According to r2SCAN, Sr$_{10}$GaGe$_5$ (space group I422, tetragonal) has a calculated band gap of 0.00 eV. At the r2SCAN level, Ba2AgScO4 (space group P4/mmm) shows a calculated band gap of 2.32 eV. At the HSE06 with spin-orbit coupling level, LiGaO2 (space group Pna21) (on the r2SCAN structure) shows a calculated band gap of 5.09 eV. Experimentally, it has a band gap of 5.6 eV (powder, optical band gap). According to r2SCAN, MgPt$_9$Al$_2$ (space group P4/mmm, tetragonal) has a calculated band gap of 0.00 eV. According to HSE06, LaCuC (space group C2/m, monoclinic) has a calculated band gap of 0.00 eV. According to r2SCAN, NaCePu$_2$S$_4$ (space group P2/m, monoclinic) has a calculated band gap of 0.00 eV. According to r2SCAN+U, Fe2O3 (space group Pmma) has a calculated band gap of 1.47 eV. Experimentally, Fe2O3 (hematite, R-3c) has a band gap of 2.2 eV (direct). At the PBEsol level, YScIn$_2$N$_4$ (space group P4mm, tetragonal) (-1% biaxial strain in the (001) plane) shows a calculated band gap of 0.54 eV. At the PBEsol level, Ba$_4$SbI$_4$Cl (space group Immm, orthorhombic) shows a calculated band gap of 1.11 eV. According to MN15, CaLa$_2$Se$_4$ (space group Fd-3m, cubic) (on the lattice of SrLa2Se4) has a calculated band gap of 4.30 eV. According to GW (G0W0@r2SCAN), MgPdF$_6$ (space group R-3, rhombohedral) has a calculated band gap of 5.71 eV. At the HSE06 level, dimagnesium silicate (space group Fddd, orthorhombic) shows a calculated band gap of 6.00 eV. When Mg2SiO4 (forsterite, Pnma) is measured, the band gap is 8.7 eV (300 K, normal-incidence specular reflectance). At the HSE06 level, HfRu$_2$Si (space group Fm-3m, cubic) shows a calculated band gap of 0.86 eV. According to HSE06, MgZn$_3$S$_4$ (space group P-43m, cubic) has a calculated band gap of 3.58 eV. Experimentally, Zn0.75Mg0.25S (alloy, P63mc) has a band gap of 3.95 eV (film, 300 K, optical transmission). At the HSE06 level, La5AsS5 (space group C2/m) shows a calculated band gap of 0.00 eV. At the PBEsol level, the (001) surface of YZr5In6 (space group Immm) (20.0 Å film) shows a calculated band gap of 0.00 eV.